Calculated properties

hybrid DFT (HSE06) run on hexagonal KSrBe2(BO3)2F (P6_3/m) finished: theoretical bandgap = 6.7 eV
r²SCAN's bands fitted to HSE06's (without spin-orbit coupling) run on Ba2InO3I (P4/nmm), temperature: 600, bands: hse06, carriers: holes, doping: 19 finished: input band gap at the HSE06 level = 2.92 eV
r²SCAN+rVV10 run on tetragonal SrPbSe2 (P4/mmm) finished: conduction-band density-of-states effective mass = 0.35 m_e, conduction-band effective DOS at 300 K = 5.1e+18 cm⁻³, E_CB2 − E_CB1 = 0.31 eV, hole mass = 0.18 m_e, density of states effective mass of holes = 0.28 m_e, hole effective density of states (Nv) at 300 K = 3.6e+18 cm⁻³
PBEsol+D3(BJ) run on monoclinic Ga6Se5S (Cm), sheet, 1-layer slab (remark: doubtful) finished: surface electron affinity = 3.7 eV
DFT (PBEsol) run on hexagonal Sc2SeS (P6_3/mmc) finished: lowest optical phonon frequency at Γ (imaginary shown as negative) = 106.2 1/cm, phonon contribution to the basal-plane electrical resistivity at 300 K = 27.52 μΩ cm, c-axis ρe-ph at 300 K = 65.81 μΩ cm, total EPC strength λ = 0.229, 300 K electron mean free path = 10.01 nm
DFT (r2SCAN) run on MgZnAl4 (Pmmm) finished: product of resistivity and electron mean free path along the least favourable axis = 8.14 ×10⁻¹⁶ Ω m²
hybrid DFT (HSE06) run on Hf18.18Si18.18O45.45N18.18 glass, point defect N_{O} (remark: this method missed its lab check in oxides; a learned potential made the glass) finished: standard deviation of the vertical 0 → -1 trap level above the valence band edge, taken over sites = 0.28 eV
r²SCAN+rVV10 run on Ca2SnO4 (101)/MgSiN2 (100) junction finished: work of separation (WoS) = 1.66 J/m^2, shortest distance across the interface = 1.68 Å, potential step due to the interface dipole = -1.02 eV
DFT (r2SCAN) run on SrSO4 (P6422) finished: principal component of the electric field gradient at the strontium site = -5.30 ×10²¹ V/m², electric field gradient asymmetry η at the strontium nucleus = 0.78, abs(CQ) for Sr = 39.1 MHz, frequency of the uppermost Sr NQR line = 6.18 MHz, principal component of the electric field gradient at the sulfur site = -0.119 ×10²¹ V/m², electric field gradient asymmetry η at the sulfur nucleus = 0.16; vs experiment: SrSO4 (Pnma): field gradient asymmetry 0.7 (for Sr, by solid-state NMR, on a powder), quadrupole coupling 28.3 MHz (for Sr, for ⁸⁷Sr, by solid-state NMR, on a powder), field gradient asymmetry 0.84 (for S, give or take 0.1, by solid-state NMR)
r²SCAN+U shifted to the HSE06 gap run on trigonal Rb3Pb2MnF9 (P-3m1) finished: direct absorption edge (α = 1 μm⁻¹) = 4.53 eV, theoretical E_onset − Eg = 0.30 eV, direct absorption edge (α = 10 μm⁻¹) = 4.64 eV, absorption coefficient at 589 nm from direct transitions = 0.00 per μm, ideal PCE at 0.5 μm absorber thickness (direct transitions only) = 0.0 %
HSE06 with spin–orbit coupling run on triclinic Rb2AgAsS4 (P-1), holes finished: thermoelectric power (TEP) at 900 K with doping of 1e+18 per cubic centimetre = 787 uV/K, thermoelectric power (TEP) at 900 K with doping of 1e+19 per cubic centimetre = 589 uV/K, thermoelectric power (TEP) at 900 K with doping of 1e+20 per cubic centimetre = 391 uV/K, thermoelectric power (TEP) at 900 K with doping of 1e+21 per cubic centimetre = 196 uV/K
r²SCAN+rVV10 run on trigonal KPbRhBr6 (P-31c) finished: principal component of the electric field gradient at the rhodium site = 0.84 ×10²¹ V/m², electric field gradient asymmetry η at the rhodium nucleus = 0.00, principal component of the electric field gradient at the bromine site = 35.2 ×10²¹ V/m², electric field gradient asymmetry η at the bromine nucleus = 0.56, abs(CQ) for Br = 263 MHz, frequency of the uppermost Br NQR line = 138 MHz
PET-MAD-S 1.6+D3(BJ) (machine-learned potential) run on monoclinic C26H10F4S4 (P2_1/c), at 1 GPa finished: lowest optical phonon frequency at Γ (imaginary shown as negative) = 21.34 1/cm
hybrid DFT (HSE06) run on La2PbTiO6 (R3) finished: theoretical bandgap = 3.7 eV
r²SCAN with HSE06 band edges run on triclinic Cu6As4S9 (P1), point defect As_{Cu}, 1a position (0.13, 0.05, 0.4), optimal growth conditions for forming this defect (remark: further charges may be stable) finished: formation energy at the VBM for charge state +2 = 1.21 eV
mBJ run on orthorhombic CaPb2Te3 (Immm), ε = +1% along [010], all other strain components zero finished: theoretical bandgap = 1.5 eV
r²SCAN with spin–orbit coupling run on monoclinic AsSeS (C2/m), electrons (remark: The undoped crystal's own electrons and holes change the coefficient by 10 μV/K or more up to 10¹⁹ per cm³ at 600 K and up to 10²⁰ at 900 K, and the second set's often at heavier doping and lower temperature too. Those values hang on the gap, and on giving electrons and holes the same relaxation time. r2SCAN usually makes a gap too narrow. HSE06 gives these bands a gap of 0.69 eV) finished: maximum S²σ/τ at 300 K = 6.2 ×10¹⁰ W/(m K² s), maximum S²σ/τ at 600 K = 20 ×10¹⁰ W/(m K² s), maximum S²σ/τ at 900 K = 38 ×10¹⁰ W/(m K² s)
DFT (r2SCAN) run on tetragonal CaTi4O9 (P4/n) finished: net magnetization = 0.0 Bohr magnetons per atom
r²SCAN with HSE06 band edges run on Ba2InSbO6 (Fm-3m), F on O's site, in the growth that favours it most (remark: further charges may be stable) finished: formation energy at the VBM for charge state +1 = -1.89 eV, formation energy at the VBM for charge state 0 = 0.72 eV
DFT (r2SCAN) run on calcite-type InBO3 (R-3c) finished: principal component of the electric field gradient at the indium site = -3.21 ×10²¹ V/m², electric field gradient asymmetry η at the indium nucleus = 0.00, abs(CQ) for In = 59.9 MHz, frequency of the uppermost In NQR line = 9.98 MHz, principal component of the electric field gradient at the boron site = 2.76 ×10²¹ V/m², electric field gradient asymmetry η at the boron nucleus = 0.00
DFT (r2SCAN) run on CsBa2Ta3O10 (P4/mmm) finished: energy separation between the two highest valence bands = 0.00 eV
r²SCAN+rVV10 run on orthorhombic RbLuZnS3 (Cmcm) finished: B/G = 1.55, compressional wave velocity = 3.72 km/s, shear-wave speed cs = 2.19 km/s, Debye sound velocity vD = 2.43 km/s, Debye temperature θD = 250 K, κ_min = 0.54 W/mK
r²SCAN with HSE06 band edges run on tetragonal BaLa2Sc2O7 (P4_2/mnm), point defect K_{Ba} finished: ZPL energy for electron capture by the 0 charge state = 4.58 eV, Franck–Condon relaxation energy on electron trapping by the 0 charge state = 1.15 eV, average vibrational quantum for electron capture by a centre of charge 0 = 52 meV, HR factor S, lower limit (e⁻ capture, charge state 0) = 22.3, classical CC-diagram barrier to nonradiative electron trapping by a defect of charge 0 = 2.57 eV, PL band maximum ħω_max for radiative capture of a CBM electron in charge state 0 = 3.43 eV
DFT (r2SCAN) run on tetragonal SrPd2S3 (P4_12_12) finished: CBM effective mass = 0.85 m_e